Measurements on HfN (Fm-3m) at ambient pressure find a volume of 11.53 Å³/atom (diffraction). At the GGA-PBEsol level, rock-salt HfN in Fm-3m (at 12 GPa) shows a volume of 10.9 Å3/atom.